NiCr₃(PO₄)₆ (space group P1, No. 1)
functional: r2SCAN+U
N(E_F): 0.19 per eV per atom

Ba₃Si₂Se₂ (space group P2₁/m, No. 11)
functional: r²SCAN
volumetric mass density: 4.27 g/cm^3
energy above the convex hull of competing phases: 49 meV per atom
cohesive energy of the solid: 4.44 eV per atom

CsNaSe (space group P6̄m2, No. 187)
functional: vdW-DF3-opt1
hole conductivity effective mass (directional harmonic mean): 0.639 m_e
arithmetic mean of the Voigt and Reuss shear moduli: 9.87 GPa
isotropic Young's modulus in the Voigt–Reuss–Hill (VRH) scheme: 25.25 GPa
second-order elastic constant C11: 40.79 GPa
second-order elastic constant C12: 20.29 GPa

LaRhGe₃ (space group I4mm, No. 107)
functional: PET-OMAD-S (machine-learned potential)
wavenumber of the lowest-lying optical phonon at the Brillouin zone centre (negative if imaginary): 87.51 cm^-1

IrCu₅Al₆ (space group Immm, No. 71), 193Ir Mössbauer spectrum
functional: r²SCAN
isomeric shift of iridium referred to Ir metal: -0.14 mm/s

Cu₂In₂Te₃S (001) surface (space group C2, No. 5), top layer half a plane of Te, then Cu
functional: r2SCAN+rVV10
surface energy: 0.58 J/m2

Ge₅Te₄Se (space group I4/mmm, No. 139)
functional: r2SCAN+rVV10
K: 56.5 GPa
experiment: Ge5Te4Se (alloy, R3m): bulk modulus 45 GPa (synchrotron powder XRD in a diamond anvil cell)

Ca19Ag8N7 (space group Fm-3m)
functional: r²SCAN
ε_2 at 3 eV excluding the intraband (Drude) term: 6.6
ε_2 at 5 eV excluding the intraband (Drude) term: 3.8

Ni2InSbO6 (space group R3)
functional: r2SCAN+U
1D u_rms(Ni) at 298 K: 0.064 Å
1D u_rms(In) at 298 K: 0.062 Å
1D u_rms(Sb) at 298 K: 0.052 Å
1D u_rms(O) at 298 K: 0.071 Å

Tl₂In₃I₅ (space group C2/m, No. 12)
functional: r2SCAN+rVV10
distance between the nearest indium and iodine atoms: 3.44 Å
distance between the nearest thallium and iodine atoms: 3.47 Å

CsGeAs (space group P3m1, No. 156)
functional: PET-OMat-S (machine-learned potential)
wavenumber of the lowest-lying optical phonon at the Brillouin zone centre (negative if imaginary): 54.00 cm^-1

MoPt₂Cu (space group Pmmm, No. 47)
functional: r²SCAN
principal component of the electric field gradient at the molybdenum site: -2.05 ×10²¹ V/m²
magnitude of the Mo quadrupole coupling constant: 1.09 MHz
highest zero-field quadrupole resonance frequency of the Mo nuclei: 0.327 MHz
principal component of the electric field gradient at the copper site: -1.33 ×10²¹ V/m²
asymmetry parameter η of the Cu EFG tensor: 0.87